A Ca interstitial (Ca$_\text{i}$) in Ca$_2$Zr$_3$O$_8$ [No. 12] was studied in r2SCAN with HSE06 band edges (remark: further charges may be stable), where its N$_{unpaired}$ (q = +2) equals 0.00 and its N$_{unpaired}$ (q = +1) equals 1.
Within DFT-HSE06, ZnSb2O4 [P42/mbc] is found to have an optical dielectric constant of 4.27, a refr. index of 2.07, a double refraction of 0.075, an optical reflectivity at photon energies below E$_g$ of 0.121 and an electronic polarizability α$_e$ of 13.6 Å³ per formula unit.
Within DFT-HSE06, K2TlTiCl6 [P-1] is found to have a calculated energy gap of 2.69 eV.
Within r2SCAN+rVV10, ordered In$_{0.2}$Ga$_{0.8}$P$_{0.4}$As$_{0.6}$ [No. 160] (pressurized to 2 GPa) is found to have a calculated E$_g$^dir of 1.122 eV.
Within r2SCAN+rVV10, recoil-free γ-ray resonance absorption by iron-57 in C$_{14}$H$_9$Fe$_2$O$_7$PS$_2$ [No. 2] is found to have a mean isomer shift δ (vs. α-Fe) of -0.19 mm/s.
Ba$_4$Ag$_2$N [No. 11] was studied in DFT-r2SCAN, where its net magnetic moment μ equals 0.05 μB/atom.
Experiment gives MgMoO4 (C2/m) a band gap of 4.97 eV (single crystal, optical absorption edge). Within DFT-HSE06, MgMoO$_4$ [No. 2] is found to have a calculated E$_g$^dir of 5.62 eV.
rhombohedral Ga$_2$O$_3$(01$\bar{1}$2)/orthorhombic CsCuO(100) was studied in r2SCAN+rVV10 with HSE06 band edges, where its VBO (film relative to the substrate) equals -3.14 eV and its CBO (film relative to the substrate) equals -0.690 eV.